DFT results

When rhombohedral Ca$_{2}$N in R$\bar{3}$m is calculated with r2SCAN+D4, Reuss's bound, as under hydrostatic pressure, the bulk modulus is 35 GPa. In experiments on it, the bulk modulus is 48.9 GPa (powder, synchrotron XRD in a diamond anvil cell without pressure medium).
We ran r2SCAN+rVV10 with HSE06 band edges on hexagonal NbAu$_{2}$(10$\bar{1}$1)/hexagonal AlN(10$\bar{1}$0) (remark: this method failed a lab check: a barrier's change between two metals on one substrate) and found that its electron barrier is 2.91 eV and its hole barrier is 2.74 eV.
We ran r²SCAN on hexagonal LaFeNi$_{4}$ in P$\bar{6}$m2 and found that its log moment slope with log volume is 0.74 and its hydrostatic bulk modulus is 135 GPa.
We ran GGA-PBEsol on rhombohedral Mg$_{2}$ScSbO$_{6}$ in R3 and found that its elastic Debye temperature is 659.6 K.
We ran r²SCAN on rhombohedral Tl$_{6}$RuO$_{6}$ in R$\bar{3}$ and found that its computed band gap is 0.00 eV.
When tetragonal BaDy$_{2}$PdO$_{5}$ in P4/mbm (at 300 kelvin) is calculated with r²SCAN, the cubic forces at classical thermal displacements percent of harmonic is 15, the four phonon percent of heat carrying phonons scattering is 9 and the tunnelling percent of conductivity is 14.
When monoclinic Ta$_{2}$NiP(10$\bar{1}$) surface in P2$_{1}$/m (P-terminated, with Ta beneath) is calculated with r²SCAN, the tensile surface stress averaged over directions is 2.0 N/m.
When orthorhombic CaSn$_{2}$Te$_{3}$ in Immm is calculated with r2SCAN+rVV10 shifted to the HSE06 gap, the refractive index at long wavelengths is 4.46, the electronic permittivity is 19.9, the refractive index at 589 nm is 4.27, the birefringence at long wavelengths is 1.024, the birefringence at 589 nm is 2.372 and the onset of direct absorption at 1 per μm is 1.00 eV.